First-principles data

H-phase Ti2CS by DFT (r2SCAN) => ρ_calc 4.66 g/cc, ΔE vs. competing phases -55 meV per atom, atomization energy per atom 6.41 eV per atom, total DOS at the Fermi energy 0.24 per eV per atom [experiment: density 4.6 g/cm³ (211 MAX phase)]
Na3Ga2RhO6 [C2/m] by r²SCAN shifted to the HSE06 gap => threshold energy for direct absorption of 1 per micrometer 4.47 eV, calculated offset of the absorption onset above the band gap 0.21 eV, threshold energy for direct absorption of 10 per micrometer 4.59 eV, α_dir(589 nm) 0.00 per μm, ideal solar cell efficiency η (thickness L = 0.5 μm, direct absorption) 0.0 %
TaPdSe5 [Cmcm] by r²SCAN+rVV10 => average net Bader charge per Pd atom 0.25 e, average net Bader charge per Ta atom 1.85 e, average net Bader charge per Se atom -0.42 e
C10H12Nd2O14 [P-1] by r²SCAN+rVV10 (remark: 4f levels left out) => energy above the convex hull 89 meV per atom, ρ_calc 2.90 g/cc
Ba3Rh2MoO9 [P63/mmc], calculated at 600 K by DFT (r2SCAN) => κ_L along a in a single 100 nm grain 2.0 W/m-K, κ_L ∥ b (within one 100 nm grain) 2.0 W/m-K, c-axis lattice thermal conductivity of a single 100 nm grain 2.3 W/m-K
CsAu3S2 [P-3m1] by r²SCAN+rVV10 => V/N 28 Å^3/atom [experiment: volume 28.11 Å³/atom (diffraction)]
Ba2Cu3Zn [Fmmm] by DFT (r2SCAN) => ε′(633 nm) -8.3, ε_2 at 633 nm 12
SrScAgTe3 [Cmcm] by r²SCAN+D3(BJ) => electron effective mass 0.68 m_0